hexagonal Ni<sub>6</sub>Zn<sub>2</sub>Al (No. 189)
functional: r2SCAN meta-GGA
Fermi-level density of states: 0.57 per eV per atom

WC(11-20) with a V<sub>6</sub>C<sub>5</sub>(0001) overlayer
functional: r²SCAN+rVV10
work of separation W<sub>sep</sub>: 5.20 J/m²
shortest interatomic distance across the interface: 1.44 Å
contact potential difference: 0.737 eV

orthorhombic SrCaMgSbP (No. 36), (100) face, terminated by SrCaMgSbP over SrCaMgSbP
functional: r²SCAN+rVV10
surface relaxation Δz of the outer Sb atoms (relative to the slab center, outward positive): 0.03 Å
surface relaxation Δz of the outer Mg atoms (relative to the slab center, outward positive): -0.09 Å
surface relaxation Δz of the outer Sr atoms (relative to the slab center, outward positive): -0.11 Å
surface relaxation Δz of the outer P atoms (relative to the slab center, outward positive): -0.01 Å
surface relaxation Δz of the outer Ca atoms (relative to the slab center, outward positive): -0.11 Å

Sr5Pd6P6 (Pmma)
functional: r2SCAN meta-GGA
Fermi-level density of states: 0.34 per eV per atom

La2Cu3Sn6 (Cmcm)
functional: r2SCAN meta-GGA
Sn 5s PDOS per atom integrated over occupied states: 1.4
Sn 5s-band center vs. E<sub>F</sub> (occupied states): -7.42 eV
Sn 5p PDOS per atom integrated over occupied states: 2.8
Sn 5p-band center vs. E<sub>F</sub> (occupied states): -2.68 eV

P3TeO9 (Cc)
functional: r2SCAN meta-GGA
elastic tensor component C<sub>44</sub>: 20.0 GPa
elastic tensor component C<sub>55</sub>: 17.1 GPa
elastic tensor component C<sub>66</sub>: 23.1 GPa
elastic tensor component C<sub>15</sub>: -22.7 GPa
elastic tensor component C<sub>25</sub>: -2.9 GPa
elastic tensor component C<sub>35</sub>: -3.3 GPa

orthorhombic AgNiPS<sub>4</sub> (No. 33)
functional: r²SCAN+rVV10
heat of formation: -0.27 eV atom⁻¹

amorphous Si4O5N2, Ti on Si's site, mean over sites
functional: HSE06 hybrid DFT
remark: this method failed its lab check in oxides; a learned potential made the glass; HSE06 spreads holes too much in silica; the carrier often lies away from the defect
transition level ε(0/+) measured from the VBM: 0.17 eV
transition level ε(0/+) measured down from the CBM: 5.28 eV

orthorhombic VW<sub>4</sub>Mo<sub>4</sub> (No. 69)
functional: r2SCAN meta-GGA
average atomic basin volume of vanadium from Bader analysis: 10.3 Å^3
average atomic basin volume of tungsten from Bader analysis: 16.9 Å^3
average atomic basin volume of molybdenum from Bader analysis: 15.3 Å^3

tetragonal MgZr<sub>9</sub>In<sub>2</sub> (No. 123)
functional: r2SCAN meta-GGA
bulk modulus B<sub>0</sub>: 93 GPa

monoclinic Ba<sub>3</sub>CrTi<sub>2</sub>O<sub>9</sub> (No. 12)
functional: r²SCAN + SOC
Cr orbital moment for magnetization along [102]: -0.036 μB

rhombohedral Ag<sub>2</sub>Cu<sub>3</sub> (No. 166)
functional: r2SCAN meta-GGA
lattice parameter a: 2.734 Å
length of lattice vector c: 32.40 Å
density: 9.654 g cm⁻³
average nearest-neighbour interatomic distance: 2.586 Å
minimum nearest-neighbour distance: 2.497 Å

cubic Ca<sub>3</sub>Co<sub>4</sub>Ge<sub>4</sub> (No. 217)
functional: r2SCAN meta-GGA
calculated band-gap energy: 0.00 eV

cubic Nb<sub>6</sub>WRh (No. 200), Mn substitutional on W, 1-in-4 replacement
functional: r2SCAN meta-GGA
lattice parameter a: 5.164 Å
mean dopant-site bond length (CN = 12): 2.852 Å
relative change in mean atomic volume: -1.061 %

D024 TiPd3 (P63/mmc)
functional: revTPSS
heat of formation: -0.68 eV atom⁻¹
expt.: formation enthalpy -260 kJ/mol (powder, direct synthesis calorimetry)

cubic MgMn<sub>2</sub>Te<sub>4</sub> (No. 227), T/K = 300
functional: r²SCAN+rVV10
heat-carrier mean free path (median): 46 nm
median group speed of heat-conducting phonon modes: 1.6 km s⁻¹
median τ of heat-carrying phonons: 24 ps

kagome Fe<sub>3</sub>Sn<sub>2</sub>
functional: HSEsol
heat of formation: 0.00 eV atom⁻¹

tetragonal SrNi<sub>2</sub>P<sub>4</sub> (No. 139)
functional: r2SCAN meta-GGA
closest Ni–P contact distance: 2.19 Å
closest Sr–P contact distance: 3.16 Å

orthorhombic AgIn<sub>2</sub>SbTe<sub>2</sub> (No. 36)
functional: HSE06 + SOC
intrinsic σ/τ along the a axis at 300 K: 0.00062 ×10¹⁸ per Ω m s
intrinsic σ/τ along the a axis at 600 K: 0.054 ×10¹⁸ per Ω m s
intrinsic σ/τ along the a axis at 900 K: 0.29 ×10¹⁸ per Ω m s
intrinsic b-axis conductivity per unit relaxation time (σ<sub>b</sub>/τ) at T = 300 K: 0.0011 ×10¹⁸ per Ω m s
intrinsic b-axis conductivity per unit relaxation time (σ<sub>b</sub>/τ) at T = 600 K: 0.097 ×10¹⁸ per Ω m s
intrinsic b-axis conductivity per unit relaxation time (σ<sub>b</sub>/τ) at T = 900 K: 0.52 ×10¹⁸ per Ω m s

tetragonal CsRbCaH<sub>4</sub> (No. 107)
functional: r2SCAN meta-GGA
mean atomic volume: 22.3 Å3/atom

rhombohedral Mn<sub>2</sub>Co<sub>4</sub>GaSi (No. 166)
functional: r2SCAN meta-GGA
bulk modulus B<sub>0</sub>: 218 GPa

tetragonal Sr<sub>4</sub>SnTe<sub>5</sub> (No. 139)
functional: HSE06 + SOC
Seebeck coefficient S<sub>a</sub> of the undoped material at 600 K: 14 uV/K
Seebeck coefficient S<sub>a</sub> of the undoped material at 900 K: -20 uV/K

GaP(110)/RbDyO<sub>2</sub>(10-14) interface
functional: r²SCAN+rVV10 with HSE06 band edges
remark: 4f levels left out
VBO (GaP − RbDyO<sub>2</sub>): 2.23 eV
CBO (GaP − RbDyO<sub>2</sub>): -0.591 eV

ScAs on SiGe(001)
functional: r2SCAN meta-GGA
γ<sub>int</sub>: 1.09 J/m²